Computed values

Compound & Symmetry & Case & Method & Remark & Result & lab value \\
\hline
Zr3ZnN & Cmcm & - & PET-MAD corrected by r²SCAN, by thermodynamic integration & - & ΔH_fus (DFT-corrected potential) 148.5 kJ/mol; volume change on fusion from a machine-learning potential with DFT corrections 5.4 %; melting temperature Tm 2063 K & - \\
YRu2Cd3 & P6/mmm & - & PBEsol+DMFT & - & electronic specific heat coefficient Cel/T 20.772 mJ/(mol K²) & - \\
BaSn5 & P6/mmm & - & PBEsol with the coupling to phonons & - & electronic heat capacity coefficient γel 11.28 mJ/(mol K²) & Sommerfeld coefficient = 10.8 mJ/(mol K²) (roughly, down to 0.4 K, by relaxation calorimetry, on a single crystal) \\
Sr2GaTaO6 & C2/m & - & r2SCAN meta-GGA & - & entropy of lattice vibrations at 50 K 15 J/(mol K); entropy of lattice vibrations at 100 K 60 J/(mol K); entropy of lattice vibrations at 200 K 151 J/(mol K); entropy of lattice vibrations at 298 K 224 J/(mol K); entropy of lattice vibrations at 600 K 377 J/(mol K); entropy of lattice vibrations at 1000 K 500 J/(mol K) & - \\
amorphous La0.8Zr0.13Hf0.07Ox & - & - & r²SCAN+rVV10 & a learned potential made the glass & vibrational entropy S_vib at 300 K 3.08 k_B per atom; zero-point energy 51.2 meV per atom & - \\
RuI3 & P-31m & - & PBEsol+DMFT & - & electronic specific heat coefficient Cel/T 27.504 mJ/(mol K²) & - \\
CsMo6Te7 & R-3 & - & r²SCAN+rVV10 & - & energy above hull (E_hull) 1 meV per atom; cohesive energy per atom 4.33 eV/atom; density of states at the Fermi level 0.31 per eV per atom; γ_band 10.4 mJ/(mol K²); mass density 6.80 g/cm^3; ΔHf (incl. SOC) -0.449 eV/atom & - \\
HfNb8 & C2/m & - & r2SCAN meta-GGA & - & energy above hull (E_hull) 20 meV per atom; cohesive energy per atom 6.40 eV/atom; density of states at the Fermi level 1.36 per eV per atom; γ_band 28.89 mJ/(mol K²); mass density 9.22 g/cm^3; ΔHf (incl. SOC) 0.018 eV/atom & - \\
VMn2Co & P4/mmm & - & r2SCAN meta-GGA & - & energy above hull (E_hull) 53 meV per atom; cohesive energy per atom 4.13 eV/atom; density of states at the Fermi level 0.53 per eV per atom; γ_band 5.04 mJ/(mol K²); mass density 7.31 g/cm^3 & - \\
K2NiCrSe4 & Fddd & - & r²SCAN+rVV10 & - & energy above hull (E_hull) 99 meV per atom; cohesive energy per atom 3.51 eV/atom; density of states at the Fermi level 0.39 per eV per atom; γ_band 7.36 mJ/(mol K²); mass density 4.06 g/cm^3 & - \\
ScZrRh2(110) surface & Fm-3m & film 4.6 angstroms in thickness & PBEsol+DMFT & - & electronic specific heat coefficient Cel/T 8.928 mJ/(mol K²) & - \\
Cs6PtCl2 & Pnnm & - & r²SCAN+rVV10 & - & energy above hull (E_hull) 86 meV per atom; cohesive energy per atom 2.49 eV/atom; density of states at the Fermi level 0.14 per eV per atom; γ_band 2.88 mJ/(mol K²); mass density 3.37 g/cm^3; ΔHf (incl. SOC) -0.973 eV/atom & - \\
Ca3Sr3As4P2 & P-62m & - & r2SCAN meta-GGA & - & min. optical phonon freq. at Γ (imag. as negative) 88.17 cm^-1; mean coefficient of linear thermal expansion at T = 300 K 11.96 ppm/K; macroscopic Grüneisen parameter at 300 K 1.222; constant-pressure heat capacity (Cp) at 300 K 288.4 J/(mol K); entropy S at T = 298.15 K 422.8 J/(mol K) & - \\
RhZn2 & Pnma & - & r2SCAN meta-GGA & - & energy above hull (E_hull) 9 meV per atom; cohesive energy per atom 3.21 eV/atom; density of states at the Fermi level 0.32 per eV per atom; γ_band 2.22 mJ/(mol K²); mass density 9.57 g/cm^3 & - \\
K2ZrO3 & Cmc21 & - & r²SCAN+rVV10, harmonic & - & upper edge divided by lower edge of the lowest-frequency gap in the r2SCAN phonon spectrum (set to 1 without a gap) 1.02; zero-point energy (r2SCAN) 51.1 meV per atom; S_vib(298 K, r2SCAN) 158.4 J/(mol K) & - \\
Y3Ag5Al6 & Immm & - & r2SCAN meta-GGA & - & energy above hull (E_hull) 52 meV per atom; cohesive energy per atom 3.82 eV/atom; density of states at the Fermi level 0.39 per eV per atom; γ_band 13.0 mJ/(mol K²); mass density 5.90 g/cm^3 & - \\